Simulation summary

- GdO₈P₂Tb [I-4m2, #119]: HSE06 hybrid DFT (remark: 4f levels left out) computed least direct gap 7.82 eV
- La₂NdSe₆Tl₃ [C2/m, #12]: HSE06 hybrid DFT (remark: 4f levels left out) computed least direct gap 2.49 eV, computed band gap with spin-orbit coupling 1.90 eV, computed least direct gap with spin-orbit coupling 2.40 eV
- K₂MgO₆Rh₂ [R-3, #148]: HSE06 hybrid DFT computed least direct gap 1.28 eV
- CoO₁₀P₂V₂ [P2₁/c, #14]: HSE06 hybrid DFT computed least direct gap 3.37 eV
- alpha-O₅V₂ [Pmmn, #59]: r²SCAN+rVV10 computed least direct gap 2.37 eV [measured: smallest direct gap 2.3 eV (powder, diffuse reflectance)]
- O₇Pu₂Rb₂ [Imma, #74]: HSE06 hybrid DFT computed least direct gap 2.32 eV
- inverse perovskite Ba₃OSi: HSE06 hybrid DFT computed least direct gap 0.69 eV, computed band gap with spin-orbit coupling 0.70 eV, density 4.92 g/cm³, energy above competing phases -3 meV/atom [measured: band gap 0.62 eV (orthorhombic inverse perovskite, ceramic, 300 K, diffuse reflectance)]
- AgO₈S₂Sc [C2/m, #12]: HSE06 hybrid DFT computed least direct gap 5.25 eV, computed band gap with spin-orbit coupling 5.21 eV
- Na2PdCr2O8 [P-1]: HSE06 hybrid DFT computed least direct gap 2.50 eV, computed band gap with spin-orbit coupling 2.43 eV
- S₃SeSnZr [Pmn2₁, #31]: HSE06 hybrid DFT computed least direct gap 1.32 eV, computed band gap with spin-orbit coupling 0.73 eV, computed least direct gap with spin-orbit coupling 1.28 eV
- NaIn5Br6 [C2/m]: HSE06 hybrid DFT computed least direct gap 1.63 eV, computed band gap with spin-orbit coupling 1.50 eV
- LiSe₃SrY [C2/m, #12]: HSE06 hybrid DFT computed least direct gap 2.39 eV, computed band gap with spin-orbit coupling 2.05 eV